DFT results

According to r²SCAN+rVV10, In2Ba5P6 (Pbam, No. 55) has a B0 of 45 GPa.
At the r²SCAN level, LaFeNiP2 (I-4m2) shows a B0 of 107 GPa.
At the r²SCAN+rVV10 level, WZrSe4 (P2/m, No. 10) shows a B0 of 40 GPa.
According to r²SCAN, IrNi4Ca2Sb3 (P-4m2, No. 115) has a B0 of 102 GPa.
At the r²SCAN level, FeCrTa2 (Fm-3m, No. 225) shows a B0 of 232 GPa.
According to SevenNet-0 (machine-learned potential), barium gallate (C2, No. 5) has a B0 of 66 GPa.
At the HSE06 level, Au2SnCuIn2 (P-4m2) shows a B0 of 74 GPa.
At the PBEsol level, Mn3VGe2C2 (P3m1, No. 156) shows a B0 of 193 GPa.
At the r²SCAN+rVV10 level, Ni5GeSe2 (I4/mmm, No. 139) shows a B0 of 62 GPa.
At the r²SCAN level, WP (P-6m2) shows a B0 of 255 GPa.
At the r²SCAN level, Fe3SnGe (R-3m) (remark: doubtful) shows a B0 of 102 GPa.
At the r²SCAN level, CaMg4Ge3 (P4/mmm) shows a B0 of 55 GPa.
According to r²SCAN, In6LaSr (P4/mmm, No. 123) has a B0 of 45 GPa.
At the HSE06 level, V2MoFe (Fm-3m) shows a B0 of 249 GPa.
According to r²SCAN, V2Co3Zn2 (R-3m) has a B0 of 165 GPa.
In the lab, GdFeO3 (Pnma) shows a bulk modulus of 182.9 GPa (orthorhombic perovskite, single crystal, high-pressure single-crystal X-ray diffraction). According to B3LYP, orthorhombic gadolinium orthoferrite has a B0 of 180 GPa.
According to r²SCAN, WAlBeCuN4 (I-4, No. 82) has a B0 of 194 GPa.
According to GFN1-xTB (tight binding), Sn2Ge3 (Imma, No. 74) has a B0 of 67 GPa.
At the r²SCAN+rVV10 level, Au2PtSb6 (P-31m, No. 162) shows a B0 of 90 GPa.
According to r²SCAN+U, MoCrBiO6 (Pna21, No. 33) has a B0 of 118 GPa.
At the r²SCAN level, B17C5 (C2, No. 5) shows a B0 of 253 GPa.
According to r²SCAN, In6Zr5Y (Immm, No. 71) has a B0 of 91 GPa.
At the r²SCAN level, antiperovskite Mn4N (Pm-3m) shows a B0 of 137 GPa.
At the r²SCAN+rVV10 level, Bi2Se2S (Pnma) shows a B0 of 30 GPa.
At the r²SCAN level, Au2AgMg3Sc2 (P-4m2, No. 115) shows a B0 of 82 GPa.
According to r²SCAN+U, BiLaO3 (P-43m, No. 215) has a B0 of 65 GPa.
At the r²SCAN+rVV10 level, Mn5C2 (C2/c) shows a B0 of 145 GPa.
Experiment gives RuB (P-6m2) a bulk modulus of 261 GPa (powder). At the r²SCAN level, WC-type ruthenium monoboride shows a B0 of 325 GPa.
According to r²SCAN, AlLaCaO4 (I4mm, No. 107) has a B0 of 169 GPa.
At the r²SCAN level, NiTm2As2 (P63/mmc, No. 194) shows a B0 of 107 GPa.
At the HSE06 level, MgNiPd2 (P4/mmm) shows a B0 of 137 GPa.
According to PBEsol, MoTi5Sb2 (P-4m2, No. 115) has a B0 of 148 GPa.